DFT results

We ran r²SCAN on beryllium tungstate [#13] and found that its density is 6.78 g/cm3, its energy relative to the most stable decomposition products is 138 meV atom⁻¹ and its cohesive energy (E<sub>coh</sub>) is 6.25 eV per atom.
We ran r2SCAN+rVV10 on Li<sub>2</sub>PdBr<sub>6</sub> [#162] and found that its density is 4.38 g/cm3, its energy relative to the most stable decomposition products is -20 meV atom⁻¹ and its cohesive energy (E<sub>coh</sub>) is 2.79 eV per atom.
We ran r2SCAN+rVV10 on Be2UO5 [R-3m] and found that its ΔH<sub>f</sub> is -2.93 eV per atom.
We ran r²SCAN on Au4BiPr [#216] and found that its density is 14.42 g/cm3, its energy relative to the most stable decomposition products is 51 meV atom⁻¹ and its electronic DOS g(E<sub>F</sub>) is 0.19 per eV per atom.
When a nanosheet of InSb<sub>3</sub>Se<sub>3</sub>Te<sub>3</sub> [#6] (2 layers) is calculated with PBE+D3(BJ), the energy of cleavage is 0.44 J m⁻².
We ran r²SCAN on EuPdP [#194] and found that its density is 7.76 g/cm3, its cohesive energy (E<sub>coh</sub>) is 4.44 eV per atom and its electronic DOS g(E<sub>F</sub>) is 1.26 per eV per atom.
When ThN<sub>2</sub>H<sub>2</sub> [#14] is calculated with r2SCAN+rVV10, the ΔH<sub>f</sub> is -1.07 eV per atom.
When KNaAl<sub>2</sub>O<sub>4</sub> [#82] is calculated with r²SCAN (remark: without LO-TO splitting), the maximum zone-center phonon frequency (no LO-TO splitting) is 833 1/cm.
We ran r²SCAN on LaCu<sub>2</sub>B<sub>2</sub>C [#139] and found that its density is 6.60 g/cm3, its energy relative to the most stable decomposition products is 118 meV atom⁻¹, its cohesive energy (E<sub>coh</sub>) is 5.56 eV per atom and its electronic DOS g(E<sub>F</sub>) is 0.33 per eV per atom.
When LiVO3 [R3c] is calculated with GGA-PBE, the volume is 9.8 Å^3/atom.
When Li<sub>5</sub>Mn<sub>2</sub>O<sub>2</sub>F<sub>8</sub> [#1] is calculated with r2SCAN+U (remark: the magnetic order is undecided), the net magnetic moment μ is 0.00 Bohr magnetons per atom.
We ran r²SCAN on Heusler Co<sub>2</sub>MnGa [#225] and found that its volume is 11.4 Å^3/atom.
We ran MACE-MPA-0 (machine-learned potential) on a neutral O vacancy (site 2 of 3) in GeSi<sub>3</sub>O<sub>8</sub> [#65] (24-atom cell, from the pure elements) and found that its formation enthalpy is 6.99 eV.
When W2MoGeSi5 [Cm] is calculated with GGA-PBEsol, the ΔH<sub>f</sub> is -0.42 eV per atom.
When Li<sub>2</sub>BeCl<sub>4</sub> [#227] is calculated with r²SCAN, the ΔH<sub>f</sub> is -1.86 eV per atom. As measured, Li2BeCl4 (phase not stated) has a formation enthalpy of -1320 kJ/mol (298 K).
When Li<sub>2</sub>SrMg(PO<sub>4</sub>)<sub>2</sub> [#147] is calculated with r²SCAN, the density is 3.52 g/cm3, the energy relative to the most stable decomposition products is -1 meV atom⁻¹ and the cohesive energy (E<sub>coh</sub>) is 5.44 eV per atom.
We ran PET-MAD-S 1.6+D3(BJ) (machine-learned potential) on a nanosheet of Ga<sub>2</sub>TeSe [#160] (3 layers) and found that its energy of cleavage is 0.30 J m⁻².
We ran HSE on Pb<sub>4</sub>SnSe<sub>5</sub> [#139] (+2% biaxial strain in the (001) plane, other dimensions held) and found that its calculated E<sub>g</sub> (direct) is 0.623 eV.
When a nanosheet of cadmium dichloride (two layers, parallel, Cl over Cl) is calculated with LDA, the bilayer binding energy is 0.104 J m⁻².
When Cs<sub>2</sub>LiGdCl<sub>6</sub> [#225] is calculated with r2SCAN+rVV10, the centre of gravity of the occupied Cs p-orbital PDOS is -5.75 eV.
When CdZnSe<sub>2</sub> [#156] is calculated with LDA, the calculated E<sub>g</sub> (direct) is 0.812 eV. Experimentally, CdZnSe2 (alloy, F-43m) has a band gap of 2.1 eV (experimental value quoted from Adachi's 2009 compilation).
When hexagonal MnCoGe is calculated with r²SCAN, the largest site-resolved magnetic moment is 3.59 Bohr magnetons, the absolute spin polarisation at the Fermi level is 0.0 % and the FM stabilisation energy against the most favourable competing order is 17.6 meV per magnetic atom. Experiment gives it an ordered moment of 2.4 μB (hexagonal Ni2In-type, for Mn, NMR).
When MnHfO<sub>3</sub> [#148] is calculated with r²SCAN, the density is 7.71 g/cm3, the energy relative to the most stable decomposition products is 45 meV atom⁻¹ and the cohesive energy (E<sub>coh</sub>) is 6.61 eV per atom.
We ran GGA-PBEsol on Hf<sub>3</sub>CdC [#221] and found that its room-temperature resistivity is 27.3 μΩ·cm.
We ran LDA on CaCuS<sub>2</sub> [#123] (remark: doubtful) and found that its density of states within about 0.2 eV of the Fermi energy is 0.317 states/eV per atom.
We ran the Bethe-Salpeter equation (on r2SCAN's bands) on Cs<sub>3</sub>BeH<sub>5</sub> [#140] and found that its lowest singlet exciton binding energy from the Bethe–Salpeter equation is 0.479 eV.
We ran r2SCAN+U on LiMn2HF4 [I41/amd] and found that its largest site-resolved magnetic moment is 4.18 Bohr magnetons, its magnetization is 0.00 T and its FM stabilisation energy against the most favourable competing order is -32.9 meV per magnetic atom.
When Rb<sub>3</sub>VSe<sub>4</sub> [#62] is calculated with r2SCAN+rVV10, the energy to release solid Se is 1.49 eV per Se atom and the mass fraction released as Se in the first step is 9.5 %.
We ran GGA-PBE on AlB2-type hafnium diboride and found that its volume is 10.0 Å^3/atom. Experimentally, it has a volume of 9.90 Å³/atom (diffraction).
We ran r2SCAN+rVV10 on Cs<sub>2</sub>InCl<sub>5</sub> [#123] and found that its density is 3.36 g/cm3, its energy relative to the most stable decomposition products is 25 meV atom⁻¹ and its cohesive energy (E<sub>coh</sub>) is 3.32 eV per atom.
When defect chalcopyrite zinc indium telluride is calculated with a fit to the RPA's screening (on r2SCAN's bands), the inverse range of the dielectric screening is 1.14 Å⁻¹.
When SrZnSi<sub>2</sub>O<sub>6</sub> [#87] is calculated with GGA-PBE, the volume is 13.2 Å^3/atom.